First-principles data

Task: estimate the r2SCAN result for Pd5Si2Y (space group Immm, no. 71).
Answer: convex hull distance ΔE_hull 65 meV atom⁻¹, cohesive energy (E_coh) 5.05 eV per atom, N(EF) 0.38 per eV per atom, unrenormalized Sommerfeld coefficient γ0 7.20 mJ/(mol K²) and density 8.61 g/cc

Task: estimate the r2SCAN result for Sr2Mg3Au4Al (space group P-4m2).
Answer: convex hull distance ΔE_hull 47 meV atom⁻¹, cohesive energy (E_coh) 3.23 eV per atom, N(EF) 0.43 per eV per atom, unrenormalized Sommerfeld coefficient γ0 10.1 mJ/(mol K²), density 7.62 g/cc and ΔHf (incl. SOC) -0.641 eV per atom

Task: estimate the r2SCAN result for In7Ir3 (space group Im-3m, no. 229).
Answer: convex hull distance ΔE_hull 20 meV atom⁻¹, cohesive energy (E_coh) 4.07 eV per atom, N(EF) 0.40 per eV per atom, unrenormalized Sommerfeld coefficient γ0 9.4 mJ/(mol K²), density 10.87 g/cc and ΔHf (incl. SOC) -0.250 eV per atom

Q: What does r2SCAN give for HfMnTa (space group Imma, no. 74)?
A: The convex hull distance ΔE_hull is 38 meV atom⁻¹, the cohesive energy (E_coh) is 5.91 eV per atom, the N(EF) is 0.78 per eV per atom, the unrenormalized Sommerfeld coefficient γ0 is 5.55 mJ/(mol K²), the density is 13.25 g/cc and the ΔHf (incl. SOC) is -0.068 eV per atom.

Q: What does r2SCAN give for FeGa5U (space group P4/mmm, no. 123)?
A: The convex hull distance ΔE_hull is 0.0 meV atom⁻¹, the cohesive energy (E_coh) is 3.79 eV per atom, the N(EF) is 0.46 per eV per atom, the unrenormalized Sommerfeld coefficient γ0 is 7.63 mJ/(mol K²), the density is 8.65 g/cc and the ΔHf (incl. SOC) is -0.314 eV per atom.
Experimentally, it has a Sommerfeld coefficient of 37.03 mJ/(mol K²).

Q: What does r2SCAN give for As2GeHf3Ru3 (space group P-62m, no. 189)?
A: The convex hull distance ΔE_hull is 0.0 meV atom⁻¹, the cohesive energy (E_coh) is 6.15 eV per atom, the N(EF) is 0.45 per eV per atom, the unrenormalized Sommerfeld coefficient γ0 is 9.45 mJ/(mol K²), the density is 12.16 g/cc and the ΔHf (incl. SOC) is -0.861 eV per atom.

Q: What does r2SCAN+rVV10 give for AgSe4Zr2 (space group Fd-3m, no. 227)?
A: The convex hull distance ΔE_hull is 97 meV atom⁻¹, the cohesive energy (E_coh) is 4.95 eV per atom, the N(EF) is 0.56 per eV per atom, the unrenormalized Sommerfeld coefficient γ0 is 9.24 mJ/(mol K²) and the density is 5.79 g/cc.

Task: estimate the r2SCAN result for HfTa5W6 (space group Immm).
Answer: convex hull distance ΔE_hull 78 meV atom⁻¹, cohesive energy (E_coh) 7.87 eV per atom, N(EF) 0.86 per eV per atom, unrenormalized Sommerfeld coefficient γ0 24.2 mJ/(mol K²), density 17.78 g/cc and ΔHf (incl. SOC) -0.031 eV per atom

Task: estimate the r2SCAN result for Cu2MgSc (space group Fm-3m, no. 225).
Answer: convex hull distance ΔE_hull 10 meV atom⁻¹, cohesive energy (E_coh) 3.58 eV per atom, N(EF) 0.58 per eV per atom, unrenormalized Sommerfeld coefficient γ0 5.44 mJ/(mol K²) and density 5.10 g/cc

Task: estimate the r2SCAN result for HoRuSi (space group Pnma).
Answer: convex hull distance ΔE_hull 0.0 meV atom⁻¹, N(EF) 0.74 per eV per atom, unrenormalized Sommerfeld coefficient γ0 5.25 mJ/(mol K²) and density 9.28 g/cc

Q: What does r2SCAN+rVV10 give for BaCaBi (space group I4/mmm)?
A: The convex hull distance ΔE_hull is 0.0 meV atom⁻¹, the cohesive energy (E_coh) is 3.38 eV per atom, the N(EF) is 0.13 per eV per atom, the unrenormalized Sommerfeld coefficient γ0 is 0.93 mJ/(mol K²), the density is 5.50 g/cc and the ΔHf (incl. SOC) is -1.026 eV per atom.

Q: What does r2SCAN give for Pt4Zn (space group I4/m)?
A: The convex hull distance ΔE_hull is 49 meV atom⁻¹, the cohesive energy (E_coh) is 5.10 eV per atom, the N(EF) is 1.00 per eV per atom, the unrenormalized Sommerfeld coefficient γ0 is 11.80 mJ/(mol K²), the density is 18.77 g/cc and the ΔHf (incl. SOC) is -0.245 eV per atom.